Simulation summary

Task: estimate the r2SCAN result for the zirconium ruthenium phosphide ZrRu6P4 (space group P-6m2).
Answer: cell volume per atom 13.7 Å³ per atom

Task: estimate the LDA (VWN) result for Hf3ZrCN3 (space group Immm).
Answer: average DOS within approximately ±0.2 eV of the Fermi level 0.263 states/eV per atom

Q: What does r2SCAN give for the (100) facet of potassium thallium rhenium oxide KTlRe2O8 (space group P21)?
A: The surface energy per unit area is 0.14 J m-2.

Q: What does r2SCAN+rVV10 give for C16H12Cl4N2 (space group P21/c)?
A: The energy above the hull (EAH) is 313 meV per atom, the cohesive energy is 4.92 eV atom⁻¹ and the crystallographic density Dx is 1.63 g cm⁻³.

Task: estimate the PBEsol result for MgSn5 (space group P-62m) (+1.5% uniaxial strain along [0001]).
Answer: lowest ω_opt(Γ) (< 0 if imaginary) 21.62 cm-1

Task: estimate the SCAN result for ordered Sr1.5Ca0.5HgGe (space group P-4m2).
Answer: cell volume per atom 28.2 Å³ per atom

Q: What does r2SCAN with spin–orbit coupling give for HgCdO2 (space group R-3m) (remark: The undoped crystal's own electrons and holes change the coefficient by 10 μV/K or more up to 10¹⁹ per cm³ at 900 K, and the second set's often at heavier doping and lower temperature too. Those values hang on the gap, and on giving electrons and holes the same relaxation time. r2SCAN usually makes a gap too narrow. HSE06 gives these bands a gap of 1.96 eV)?
A: The 600 K thermoelectric power (TEP) without doping is -389 μV/K and the 900 K thermoelectric power (TEP) without doping is -242 μV/K.

Q: What does AM05 give for CeB4 (space group P4/mbm)?
A: The total magnetic moment per atom is 0.00 μB/atom.

Q: What does r2SCAN give for LaAl2SiSn (space group P3m1)?
A: The ΔHf is -0.38 eV atom⁻¹.

Task: estimate the HSE06 result for the strontium calcium oxide SrCa2O3 (space group P-3m1).
Answer: ion-clamped dielectric constant 3.37, refractive index (RI) 1.83, birefringence Δn 0.001, reflectivity below the band gap 0.087 and electronic polarisability 9.39 Å³ per formula unit

Q: What does r2SCAN+rVV10 give for Tl4PaS4 (space group C2/m)?
A: The CB effective mass mn* within the layers is 1.1 mₑ, the m*_DOS (electrons) is 3.3 mₑ, the conduction band effective density of states Nc at 300 K is 1.5e+20 cm⁻³, the energy separation to the next conduction band of the same spin is 0.06 eV, the hole effective mass mp* is 24 mₑ and the effective hole mass in the layer plane is 20 mₑ.

Q: What does PBEsol give for In2Ga3As3Sb2 (space group R3m)?
A: The cell volume per atom is 27.3 Å³ per atom.

Task: estimate the r2SCAN shifted to the HSE06 gap result for ordered Na0.5Li0.5YF4 (space group Cmcm).
Answer: direct absorption edge (α = 1 μm⁻¹) 9.67 eV, calculated absorption onset energy minus bandgap 0.07 eV, direct absorption edge (α = 10 μm⁻¹) 10.44 eV, direct optical absorption coefficient α at λ = 589 nm 0.00 per μm and ideal solar cell efficiency for a 0.5 μm thick absorber with direct absorption only 0.0 %

Q: What does r2SCAN+rVV10 with HSE06 band edges give for Sc_Zr in zirconium disulphide (ZrS2) (space group R-3m) (growth conditions giving the lowest defect formation energy)?
A: The defect formation energy ΔHD,q (q = +1, EF = EV) is 1.57 eV, the defect formation energy ΔHD,q (q = 0, EF = EV) is 1.44 eV and the defect formation energy ΔHD,q (q = -1, EF = EV) is 1.47 eV.

Task: estimate the r2SCAN result for the sodium tungsten phosphide Na6WP4 (space group P63mc) (300 K).
Answer: phonon frequency below which 50% of the heat is carried for a grain size of 100 nm 49 cm-1 and phonon frequency below which 90% of the heat is carried for a grain size of 100 nm 135 cm-1

Task: estimate the r2SCAN+rVV10 result for YOF (0001) (R-3m)/CaO (100) (Fm-3m).
Answer: ideal work of separation 0.720 J m-2, shortest interatomic distance across the interface 2.30 Å and interfacial dipole energy 0.555 eV

As measured, ZnS (F-43m) has a shear modulus of 31.5 GPa (cubic) and a Young's modulus of 75 GPa (zincblende).
Task: estimate the r2SCAN+rVV10 result for sphalerite (zinc monosulfide).
Answer: shear modulus μ 35 GPa and elastic modulus 93 GPa

Task: estimate the r2SCAN+rVV10 result for Cs3PrNd2Te6 (space group C2/m).
Answer: m*_DOS (electrons) 1.2 mₑ, conduction band effective density of states Nc at 300 K 3.4e+19 cm⁻³, energy distance from the lowest conduction band to the next 0.29 eV, hole effective mass mp* 0.58 mₑ, hole DOS mass mdh 1.1 mₑ and effective density of states for holes at T = 300 K 2.9e+19 cm⁻³

Q: What does r2SCAN give for the silver hafnium titanium oxide Ag2HfTiO5 (space group P1)?
A: The crystallographic density Dx is 6.88 g cm⁻³, the energy relative to competing phases is 85 meV per atom and the cohesive energy is 5.78 eV atom⁻¹.

Task: estimate the r2SCAN result for CoIr2Zn (space group R3m).
Answer: DOS at the Fermi level 0.64 per eV per atom

Task: estimate the r2SCAN result for intermetallic Mg2OsCu3 (space group R-3m).
Answer: bulk modulus 130 GPa

Task: estimate the r2SCAN+U result for PtTi16V7O40 (space group P-1).
Answer: cell volume per atom 10.8 Å³ per atom

Q: What does r2SCAN with spin–orbit coupling give for dizinc titanate (Zn2TiO4) (space group Imma)?
A: The intrinsic Seebeck coefficient at 900 K with DOS scattering is -499 μV/K.

Experimentally, ZnSb2O6 (P42/mnm) has an optical gap of 3.38 eV (the weak onset of a forbidden direct transition, at an unstated temperature, from a Tauc plot, on a single crystal).
Q: What does DD-RSH-CAM with spin-orbit coupling give for ZnSb2O6 (space group P42/mnm) (on the r2SCAN structure)?
A: The calculated minimum direct band gap is 4.10 eV.

Task: estimate the r2SCAN+rVV10 with HSE06 band edges result for As_S in orpiment (arsenious sulfide) (on the 4e position, fractional coordinates 0.06, 0.71, 0.12) (remark: further charges may be stable).
Answer: (+/3+) thermodynamic transition level above the valence band edge 0.39 eV, (+/3+) thermodynamic transition level below the conduction band edge 2.33 eV, (0/+) thermodynamic transition level above the valence band edge 0.48 eV, (0/+) thermodynamic transition level below the conduction band edge 2.24 eV, (-/0) thermodynamic transition level above the valence band edge 1.39 eV and (-/0) thermodynamic transition level below the conduction band edge 1.34 eV

Task: estimate the r2SCAN result for calcium metavanadate (CaV2O6) (space group P-31m).
Answer: electron mass m* in the basal (ab) plane 2.2 mₑ

Q: What does r2SCAN give for Nd4N2S3 (space group C2/m)?
A: The b-axis electron effective mass is 0.47 mₑ, the effective mass mn* for electrons 8° away from the a axis is 2.1 mₑ and the electron effective mass at 8° from c* is 6.5 mₑ.

Task: estimate the r2SCAN result for Hf2ZrNiPd3As4 (space group Pm).
Answer: ρλ figure of merit along the worst transport axis 291 ×10⁻¹⁶ Ω m²

Task: estimate the r2SCAN result for intermetallic IrGaAl4 (space group I41/amd).
Answer: ε2 at 3 eV excluding the intraband (Drude) term 19 and ε2 at 5 eV excluding the intraband (Drude) term 7.9

Task: estimate the r2SCAN result for the cesium sodium thorium oxide CsNaThO3 (space group P21/m).
Answer: Cs-site Vzz -21.7 ×10²¹ V/m², (Vxx − Vyy)/Vzz at the Cs site 0.02, magnitude of CQ(Cs) 1.80 MHz, highest Cs NQR frequency 0.385 MHz, Na-site Vzz -2.10 ×10²¹ V/m² and (Vxx − Vyy)/Vzz at the Na site 0.57

Task: estimate the r2SCAN result for ordered AgBTe1.5Se0.5 (space group C2).
Answer: phononic thermal conductivity κph parallel to the crystallographic a axis at 300 K from the BTE at the r2SCAN level 0.70 W/m·K, BTE-calculated b-direction phonon thermal conductivity κph at 300 K in r2SCAN 0.84 W/m·K, c-axis phonon thermal conductivity κph at T = 300 K (Boltzmann transport equation, r²SCAN meta-GGA) 0.80 W/m·K, phonon mean free path at 50% cumulative lattice thermal conductivity at 300 K (BTE, r2SCAN) 4.3 nm, isotope-pure κph at T = 300 K, averaged over directions (BTE, r2SCAN) 0.78 W/m·K and four-phonon contribution to the total scattering rate of heat-carrying phonons at 300 K (BTE, r2SCAN) 26.2 %

Q: What does r2SCAN give for intermetallic Ti4Rh3Pt2 (space group C2/m)?
A: The Fermi-level DOS projected onto Ti 3d orbitals (per eV per Ti atom) is 0.77, the Fermi-level DOS projected onto Rh 4d orbitals (per eV per Rh atom) is 0.24 and the Fermi-level DOS projected onto Pt 5d orbitals (per eV per Pt atom) is 0.22.